Simulation summary

- Mn₆Ge₂CN (space group No. 115): r2SCAN ρλ along the worst axis 18.5 ×10⁻¹⁶ Ω m²
- intermetallic Mg₄MnPt₅ (space group No. 123): r2SCAN elastic constant C11 251 GPa, elastic constant C12 67.4 GPa, elastic constant C13 120 GPa, elastic constant C33 185 GPa, elastic constant C44 91.3 GPa, elastic constant C66 64.3 GPa
- CaRhF6 (space group R-3): HSE06 maximum absolute site-projected moment within Rh spheres 0.63 μB
- iridium(IV) fluoride (space group No. 43): r2SCAN occupation n_5d per Ir atom 6.5, mean energy of the filled iridium 5d states measured from the valence band edge -3.38 eV, occupation n_2p per F atom 5.5, mean energy of the filled fluorine 2p states measured from the valence band edge -4.95 eV
- EuAs₂O₆ (space group No. 162), 151Eu Mössbauer spectrum: r2SCAN europium isomer shift referenced to EuF₃ -12.3 mm/s, Eu quadrupole interaction eQV_zz -20.66 mm/s, main component Vzz of the EFG tensor at Eu -16.4 ×10²¹ V/m², Eu quadrupolar asymmetry parameter ηQ 0.00
- Sr₆GaN₅ (strontium gallium nitride) (space group No. 193): r2SCAN electron–LO-phonon coupling constant αe 1.15, polaron binding energy for electrons 57 meV, electron polaron effective mass 0.41 m_0, dimensionless Fröhlich hole–phonon coupling constant 3.06, hole-polaron binding energy Eb 154 meV, polaron mass for holes 4.4 m_0
- amorphous Sb₂₀Te₆₆Se₁₄ (at.%): r2SCAN+rVV10 (remark: a learned potential made the glass; its conductivities tend to be high) Cahill-Pohl minimum thermal conductivity at 300 K 0.23 W/(m K), high-temperature minimum thermal conductivity (Cahill model) 0.24 W/(m K), speed of sound (longitudinal) 2.18 km s⁻¹, transverse speed of sound 1.17 km s⁻¹
- CaCu9Ag2 (space group R-3m): r2SCAN mean atoms-in-molecules (AIM) basin volume for Ca 12.6 Å^3, mean atoms-in-molecules (AIM) basin volume for Cu 13.3 Å^3, mean atoms-in-molecules (AIM) basin volume for Ag 17.8 Å^3
- PbSb2O6-type CaSb2O6 (space group P-31m): r2SCAN mean atoms-in-molecules (AIM) basin volume for Ca 12.5 Å^3, mean atoms-in-molecules (AIM) basin volume for Sb 9.0 Å^3, mean atoms-in-molecules (AIM) basin volume for O 15.0 Å^3
- TiN (100) (Fm3̄m)/InP (100) (F4̄3m): r2SCAN+rVV10 with HSE06 band edges (remark: this method failed a lab check: a barrier's change between two metals on one substrate) Schottky barrier height for electrons 0.149 eV, Schottky barrier height for holes 1.23 eV
- SbGaO₃ (space group No. 160): PBEsol me* 0.34 m_0
- NaRhS₂ (sodium rhodium sulfide) (space group No. 160): PET-OMAD-S (machine-learned potential) lowest optical-branch frequency at the BZ center (negative for an imaginary mode) 121.0 cm-1
- K3CmAs2S8 (space group C2/c): r2SCAN+rVV10 μCm 6.73 μB
- interstitial hydrogen segregated at the CoSi₂(110)/Si(110) interface, 1.59×10¹⁴ atoms/cm²: HSE06 (remark: an idealized interface; the same calculation in r2SCAN failed its lab check) electron Schottky barrier height 0.56 eV, p-type Schottky barrier height 0.59 eV
- W₃IrB₃ (tungsten iridium boride) (space group No. 63): r2SCAN crystal density 16.66 g/cm³, E_compound − E_competing phases 55 meV atom⁻¹, energy of cohesion 7.41 eV/atom, DOS at the Fermi level 0.47 per eV per atom
- wolframite-type magnesium wolframate (space group No. 13), +0.8% (001) biaxial strain: PBEsol lowest optical-branch frequency at the BZ center (negative for an imaginary mode) 95.00 cm-1, average ε∞ 4.387, polarization-averaged long-wavelength refractive index 2.094; vs observed: unstrained MgWO4 (P2/c): refractive index = 2.167 (at 1064 nm, greatest principal value, prisms)